| formula | symmetry | system | experiment | functional | remark | result |
|---|---|---|---|---|---|---|
| Cu3MnSe4 | I-42m | - | - | r2SCAN + spin-orbit coupling | - | magnetic anisotropy constant K -0.14 MJ/m³; magnetic anisotropy ΔE -0.15 meV per magnetic atom; magnetic polarization J (spin only) 0.16 T |
| SrPd4Ge12 | Im-3 | - | - | r²SCAN | - | Sr 4d partial density of states at the Fermi level per eV per Sr atom 0.25; Pd 4d partial density of states at the Fermi level per eV per Pd atom 0.11; Ge 4s partial density of states at the Fermi level per eV per Ge atom 0.038; Ge 4p partial density of states at the Fermi level per eV per Ge atom 0.53 |
| Y2CuFeO6 | P21/c | - | - | r2SCAN+U | without LO-TO splitting | maximum zone-center phonon frequency (no LO-TO splitting) 587 cm-1 |
| NaTl2RhF6 | Fm-3m | - | - | r²SCAN | - | specific heat at constant volume at 298 K 0.340 kJ/(kg K) |
| InGa3Se4 | - | neutral vacancy on the Se sublattice (site 2 of 4) in a sheet, periodic cell with 32 atoms | - | HISS | doubtful | E_vac − E_CBM 4.57 eV |
| phi-AgIn2 | I4/mcm | uniaxially strained by +1.5% along [001], zero transverse strain | - | r²SCAN | doubtful: the k-mesh, or the interpolation on it, may be too coarse | total energy per atom referenced to zero strain 1.363 meV/atom; uniaxial stress (tension positive) 1.316 GPa |
| MgAlIn2 | I-4m2 | (001) in-plane biaxial strain of +1.5% | - | MACE-MPA-0 (machine-learned potential) | - | lowest optical phonon frequency at Γ (imaginary shown as negative) 77.31 cm-1 |
| RuTe2 (ruthenium ditelluride) | Pa-3 | Te-site O, growth conditions giving the lowest defect formation energy | - | r2SCAN with HSE06 band edges | further charges may be stable | defect formation energy E^f for a mid-gap Fermi level 2.50 eV |
| HfSiO4 | I41/amd | Al on Si's site next to N on O's site | - | HSE | Al_Si–N_O(+6) has rearranged away from the named sites; Al_Si–N_O(+6) may not be converged | total magnetisation (charge state +6) 0 μ_B |
| MgIrPdGa | F-43m | - | - | r²SCAN | - | closest Ir–Ga contact distance 2.65 Å; closest Mg–Pd contact distance 2.65 Å |
| LaBiOS2 | P4/nmm | - | - | r2SCAN+rVV10 | - | average QTAIM atomic volume of La 19.4 Å³; average QTAIM atomic volume of Bi 23.1 Å³; average QTAIM atomic volume of O 12.6 Å³; average QTAIM atomic volume of S 29.2 Å³ |
| Cu6SiO8 | F-43m | - | - | GGA-PBEsol | - | E_f -0.55 eV/atom |
| TaNi2B2 | I4/mmm | - | - | GGA-PBEsol | without LO-TO splitting | maximum zone-center phonon frequency (no LO-TO splitting) 799 cm-1 |
| TiNb2 | Cmcm | (100) in-plane biaxial strain of +2% | - | r²SCAN | - | longest Ti bond length in the first coordination shell 3.322 Å; lattice strain Δd/d0 of the (100) planes -2.283 % |
| Sr3InCrO6 | R-3c | - | - | TM | not the ground state | largest single-site spin moment (m_max) 2.724 μ_B |
| MgGa12 | Im-3 | - | - | r²SCAN | - | σ_abs/V for a small spherical nanoparticle in water at λ = 400–700 nm 2.9 μm²/μm³; σ_abs/V for a small spherical nanoparticle in water at λ = 700–1350 nm 0.69 μm²/μm³ |
| NaAgCu2O4 | P-1 | - | - | r2SCAN+U | - | mean atomic volume 11.5 Å^3/atom |
| Ca5(BO3)3F | Cm | - | - | r²SCAN | - | Pugh's ratio B/G 2.63; longitudinal speed of sound 7.06 km/s; transverse speed of sound 3.55 km/s; average sound speed v_avg 3.98 km/s; TD 509 K; minimum lattice thermal conductivity 1.5 W/m-K |
| IrPd2Al4 | Cmmm | - | - | r²SCAN | - | ħω_p 5.15 eV; root-mean-square Fermi velocity 7.60 ×10⁵ m/s; interconnect figure of merit ρλ 14.6 ×10⁻¹⁶ Ω m²; minimum unscreened plasma frequency 4.62 eV; maximum plasma frequency 5.47 eV; best-axis ρλ 12.7 ×10⁻¹⁶ Ω m² |
| cubic Ag (111)/cubic Cu3VS4 (110) interface | - | - | - | r2SCAN+rVV10 | - | shortest interatomic distance across the interface 2.53 Å; interface dipole (ID) 0.193 eV |
| Fe3Ga | Pm-3n | - | Fe3Ga (Pm-3m): volume 12.45 Å³/atom (diffraction) | r²SCAN | - | mean atomic volume 12.3 Å^3/atom |
| GdBi3O4Cl4 | Pmm2 | - | - | r2SCAN+rVV10 | - | splitting between the top valence band and the next same-spin band 0.00 eV |
| Ba(SeH)I | C2/m | - | - | r2SCAN+rVV10 | - | calculated lowest direct bandgap 3.77 eV; calculated energy gap including spin-orbit interaction 3.57 eV |
| cubic LaAlO3 (110)/monoclinic La2Si2O7 (011) interface | - | - | - | r2SCAN+rVV10 | - | work of separation 1.12 J m-2; shortest interatomic distance across the interface 2.31 Å; interface dipole (ID) 0.48 eV |